Q: What volume of the conventional unit cell has been measured for C14H18N4O2S2Si (C2, 82 atoms per cell, 173 K, diffraction)?
A: 878.7 Å³, or 10.72 Å³ per atom.

Task: give the experimental result for BiOBr (tetragonal, P4/nmm, 6 atoms per cell).
Answer: volume of the conventional unit cell 123.8 Å³, or 20.63 Å³ per atom

Q: What volume of the conventional unit cell has been measured for MnH18C6N2Cl4 (P21/c, 62 atoms per cell, 295 K, diffraction)?
A: 693 Å³, or 11.18 Å³ per atom.

Q: What volume of the conventional unit cell has been measured for Mo3Sn (A15, Pm-3n, Z = 2)?
A: 131.9 Å³, or 16.48 Å³ per atom.